Computed values

Calculations on elpasolite Cs2NaAmCl6 with r2SCAN+rVV10 yield a sizes of spin moments (with spin-orbit coupling, Am) of 5.52 μB and a net spin moment (with spin-orbit coupling) of 5.83 μB per formula unit. Calculations on ordered SnS0.5Se1.5 (C2/m, monoclinic) (C2/m order with 46% unlike pairs) with r2SCAN+D3(BJ) yield an energy of formation of -0.36 eV per atom. With hybrid DFT (HSE06), we obtain for CuPN2 (I-42d, tetragonal) a lattice constant a of 4.483 Å, a lattice constant c of 7.619 Å, a density of 5.314 g/cm³, a mean distance to the nearest neighbour of 1.757 Å and a mean distance from Cu to its 4 nearest neighbours of 2.117 Å. Measurements on it find a = 4.503, c = 7.616 Å (powder X-ray diffraction). With r2SCAN+rVV10, we obtain for LaRhSb2 (P4/nmm) a mean Bader basin volume (La) of 22.4 Å³, a mean Bader basin volume (Rh) of 19.6 Å³ and a mean Bader basin volume (Sb) of 29.1 Å³. With r2SCAN+rVV10 with HSE06 band edges, we obtain for Li on Cd's site in Cs2CdSn3Se8 (P212121) (in the growth that favours it most) (remark: further charges may be stable) a formation energy with Fermi level at valence band top (charge 0) of 0.74 eV and a formation energy with Fermi level at valence band top (charge -1) of 1.56 eV. With DFT (r2SCAN), we obtain for the (0 0 1) facet of NaBeN (P4/nmm, tetragonal) a work function of 1.92 eV. Calculations on Fe4Ti2O9 (P1, triclinic) with r2SCAN+U yield a net moment of 0.00 μB per atom. Calculations on ScCu2Zn (P4/mmm, tetragonal) with DFT (PBEsol) (remark: without LO-TO splitting) yield a top optical phonon of 228 cm⁻¹. With DFT (r2SCAN), we obtain for KCeNiS3 (Cmcm, orthorhombic) an effective density of valence states at 300 K of 2.7e+20 per cm³, a distance to the next valence band of its spin of 0.00 eV and a distance to the valence top of the other spin of 0.42 eV. With r2SCAN+rVV10, we obtain for CuMgInTe3 (Cm, monoclinic) a highest phonon frequency of 279 cm-1, a highest longitudinal phonon frequency at gamma of 279 cm-1, a mean phonon frequency of 131 cm-1, a Debye temperature of the mean phonon frequency of 251 K, a widest phonon gap of 54 cm-1 and a zero point energy of 24.3 meV/atom. With DFT (PBEsol), we obtain for Pb4SnS3Se2 (Imm2, orthorhombic) an energy of formation of -0.52 eV per atom. Calculations on Li2CrF6 (P21/c, monoclinic) with hybrid DFT (HSE06) yield a calculated band gap of 3.15 eV. With DFT (r2SCAN), we obtain for BaY(BO3)2 (R-3) a log moment slope with log volume of 0.09 and a hydrostatic bulk modulus of 71.0 GPa. With evGW0@r2SCAN, we obtain for Cu2GaBSe4 (I-4, tetragonal) a calculated smallest direct gap of 1.916 eV. With r2SCAN+rVV10, we obtain for the (111) surface of Cs2Te (Fm-3m) a surface energy of 0.17 J/m². With DFT (r2SCAN), we obtain for GdCuO2 (P63/mmc) (at 600 K) a lattice thermal conductivity (a) of 6.7 W/(m K), a lattice thermal conductivity (b) of 6.7 W/(m K) and a lattice thermal conductivity (c) of 7.8 W/(m K).